Calculated properties

| compound | space group | experiment | theory | average linear thermal expansion coefficient at room temperature [ppm/°C] | average Grüneisen parameter at room temperature | Cp (300 K) [J/(mol K)] | entropy at 298.15 K [J/(mol K)] |
|---|---|---|---|---|---|---|---|
| ordered CdAs₀.₇₅P₁.₂₅ | P2 | - | PET-OMAD-S (machine-learned potential) | 9.344 | 0.753 | 68.85 | 102.63 |
| face-centered cubic palladium (Pd) | - | linear thermal expansion coefficient = 11.7 10⁻⁶/K (annealed), Grüneisen parameter = 2.23 (derived from expansion, compressibility and heat capacity), heat capacity = 25.8 J/(mol K) (273 to 373 K, mean, 99.5% commercial purity), standard entropy = 9.06 cal/(mol K) (fcc) | DFT (PBEsol) | 10.37 | 2.237 | 25.60 | 35.90 |
| θ-Al2O3 | C2/m | Al2O3 (R-3c): standard entropy = 50.9 J/(mol K) (298.15 K, evaluated compilation); Al2O3 (alumina): linear thermal expansion coefficient = 6.5 10⁻⁶/K (ceramic); Al2O3 (α, R-3c): heat capacity = 79.04 J/(mol K); Al2O3 (α, rhombohedral, R-3c): Grüneisen parameter = 1.32 (high-temperature value, thermal expansion) | DFT (PBEsol) | 4.245 | 0.858 | 81.05 | 59.50 |
| NiPd₃O₄ | Fmmm | - | r2SCAN meta-GGA | 5.189 | 1.043 | 153.52 | 154.24 |
| CsCl-type ruthenium monosilicide (RuSi) | Pm3̄m | - | r2SCAN meta-GGA | 7.790 | 2.246 | 44.74 | 46.50 |
| magnesium pyrovanadate (Mg2V2O7) | C2/m | Mg2V2O7 (phase not stated): heat capacity = 201.79 J/(mol K) (298 K), standard entropy = 200 J/(mol K) (298 K) | r2SCAN meta-GGA | 10.31 | 1.459 | 201.0 | 197.7 |
| In₂BiP | P4̄m2 | - | PET-OMAD-S (machine-learned potential) | 3.462 | 0.378 | 95.00 | 169.36 |
| Ti₃AlC | Pm3̄m | - | PET-OMAD-S (machine-learned potential) | 5.904 | 1.111 | 101.85 | 104.05 |